Cs3AgO (P63/mmc); r2SCAN (remark: without LO-TO splitting); highest optical phonon frequency at Γ: 312 cm-1
BeBrCl (C2/m); r2SCAN+rVV10; static relative permittivity: 3.8
chalcopyrite copper gallium diselenide; LDA; theoretical minimum direct band gap: 0.155 eV; vs lab value: band gap 1.68 eV (chalcopyrite)
gamma-CuBr (F-43m); PBE; theoretical bandgap energy: 0.40 eV; vs lab value: optical gap 2.97 eV (the lowest exciton, extrapolated to 0 K)